What is the ionization potential of krypton? It is 1351 kJ/mol. The measured ionization potential of osmium is 814 kJ/mol. In the gas phase, selenium has an ionization potential of 941 kJ/mol as a free atom. Manganese's ionization potential is 717 kJ/mol. Tables give the ionization potential of iridium as 865 kJ/mol. For rhodium, the ionization potential is 720 kJ/mol. The ionization potential of the cadmium atom is 868 kJ/mol. The ionization potential of the neptunium atom is 605 kJ/mol. Neon has an ionization potential of 2081 kJ/mol. Tables give the ionization potential of technetium as 687 kJ/mol.